DFT results

In2Se2S (Cm)
functional: DD-RSH-CAM with spin-orbit coupling
calculated bandgap: 1.78 eV

Zr2O2SeS (P4mm)
functional: DFT-r2SCAN
magnetic moment: 0.00 μB/atom

L12 PdAu₃
functional: PET-OMAD-S (machine-learned potential)
heat of formation: -0.08 eV atom⁻¹
observed: PdAu3 (alloy, Fm-3m): formation enthalpy = -32 kJ/mol (298 K, direct reaction calorimetry)

KCu₂S₂ (Imm2)
functional: DFT-r2SCAN
crystal density: 3.07 g/cc
ΔE vs. competing phases: 73 meV atom⁻¹
cohesive energy E_c: 3.54 eV atom⁻¹
electronic density of states at the Fermi level N(E_F): 0.29 per eV per atom

LiRhTiO₄ (Pm)
functional: DFT-r2SCAN
heat of formation: -2.25 eV atom⁻¹

NaMn₂SbSe (I4₁md)
functional: DFT-r2SCAN
max. atomic moment: 4.07 μ_B
magnetization: 0.00 T
magnetic energy difference ΔE = E_other − E_FM (lowest-energy other order): -382 meV per magnetic atom

LaZn (Pm3̄m), (110) plane strained biaxially by -1.5%, remaining dimensions unchanged
functional: LDA (VWN)
DOS near E_F (about ±0.2 eV): 0.983 states/eV per atom
Fermi-surface average of v_F: 4.596 10⁵ m/s

GaAlS2 (P3m1), temperature: 300, bands: hse06, carriers: holes, doping: 19
functional: r²SCAN's bands fitted to HSE06's (with spin-orbit coupling)
bandgap of the input band structure (HSE06 with SOC): 2.14 eV

PbGeClF₃ (P3m1)
functional: r²SCAN+rVV10
magnetic moment: 0.00 μB/atom

CaBi2Br2 (P-3m1)
functional: r²SCAN+rVV10
energy separation between the highest and second-highest valence bands at the VBM k-point: 0.00 eV
minimum interband spacing to the next-higher band over near-edge electron states: 1.41 eV
minimum splitting between the top two valence bands near the VBM: 0.00 eV
larger of the average electron and hole effective masses: 0.37 m₀

cubic perovskite potassium trifluorozincate, 12 GPa
functional: DFT-PBEsol
ν_H: 0.338
longitudinal wave speed c_L in a polycrystal: 6.664 km s⁻¹
v_t (polycrystal): 3.299 km s⁻¹
Debye characteristic temperature from elastic data: 482.5 K
observed: KZnF3 (Pm-3m) at ambient pressure: Debye temperature = 437 K (from elastic constants, quoted as experimental); KZnF3 (cubic perovskite, Pm-3m) at ambient pressure: Poisson's ratio = 0.289 (295 K, Hill average of measured single-crystal elastic constants, ultrasonic pulse), transverse speed of sound = 3.121 km/s (295 K, isotropic Hill average of measured single-crystal elastic constants, ultrasonic pulse); KZnF3 (perovskite, Pm-3m) at ambient pressure: longitudinal speed of sound = 5.733 km/s (295 K, Hill average of measured single-crystal constants, ultrasonic pulse)

ordered Ga₀.₅Al₀.₅P (P3m1), (0001) in-plane biaxial strain of +2%
functional: PET-OMat-S+D3(BJ) (machine-learned potential)
total energy per atom referenced to zero strain: 9.548 meV atom⁻¹
mean in-plane stress σ_∥ (positive = tensile): 3.683 GPa